Calculated properties

According to MACE-MPA-0 (machine-learned potential), rhombohedral LiMgZnMn3O8 (R3m) has a cell volume per atom of 11 A^3/atom.
According to DFT (r2SCAN), antiperovskite Ce3AlN has a cell volume per atom of 24 A^3/atom.
According to DFT (r2SCAN), tetragonal PtB2S4 (I4/m) has a cell volume per atom of 17 A^3/atom.
At the hybrid DFT (HSE06) level, cubic KNaO (P-43m) shows a cell volume per atom of 18 A^3/atom.
At the r2SCAN+rVV10 level, Bi2HgTe3 (P-3m1) shows a cell volume per atom of 34 A^3/atom.
According to PET-OMAD-S (machine-learned potential), scheelite-type SrMoO4 has a cell volume per atom of 14 A^3/atom. Experiment gives SrMoO4 (I41/a) a volume of 14.59 Å³/atom (diffraction).
At the r2SCAN+rVV10 level, tetragonal CuFe2O2Cl4 (P42/m) shows a cell volume per atom of 22 A^3/atom.
At the DFT (r2SCAN) level, rhombohedral BaEuO2 (R-3m) shows a cell volume per atom of 18 A^3/atom.